Simulation summary

Compound & Space group & Case & observed & Method & Remark & Result \\
\hline
MgGa2 & P63/mmc & - & - & r2SCAN meta-GGA & metallic, and in good metals electrons carry most of the heat & bulk over shear modulus 3.78; longitudinal sound speed 4.10 km/s; transverse sound speed 1.81 km/s; mean sound speed 2.05 km/s; Debye temperature 231 K; minimum lattice thermal conductivity 0.62 W/(m K) \\
CsMgSb & No. 129 & - & - & r²SCAN+rVV10 & - & isochoric specific heat at 298 K 0.259 J/(g K) \\
AcB$_2$O$_4$I & No. 2 & - & - & r2SCAN meta-GGA & - & energy of formation -2.8 eV/atom \\
Pt$_4$AgZn$_5$ & No. 123 & - & - & r2SCAN meta-GGA & metallic, and in good metals electrons carry most of the heat & bulk over shear modulus 2.71; longitudinal sound speed 4.20 km/s; transverse sound speed 2.09 km/s; mean sound speed 2.34 km/s; Debye temperature 286 K; minimum lattice thermal conductivity 0.78 W/(m K) \\
Pd$_2$In$_3$ & No. 164 & - & - & GGA-PBEsol & - & density of states within about 0.4 eV of the Fermi level 0.276 states/eV per atom \\
gamma-barium aluminum pentafluoride & - & - & volume 13.47 Å³/atom (diffraction) & r²SCAN+rVV10 & - & volume 13 Å³/atom \\
SrAu$_2$SnGe & No. 129 & - & - & r2SCAN meta-GGA & - & reflectance (450 nm) 48 %; reflectance (550 nm) 45 %; reflectance (633 nm) 48 %; reflectance (650 nm) 50 % \\
RbTi$_2$Br$_9$ & No. 13 & tantalum-on-titanium substitution & - & r²SCAN+rVV10 with HSE06 band edges & - & zero phonon line (hole capture at charge 0) 1.77 eV; relaxation energy (hole capture at charge 0) 0.47 eV; mean phonon energy (hole capture at charge 0) 28 meV; lower bound on the Huang Rhys factor (hole capture at charge 0) 16.9; emission peak if radiative (hole capture at charge 0) 1.31 eV \\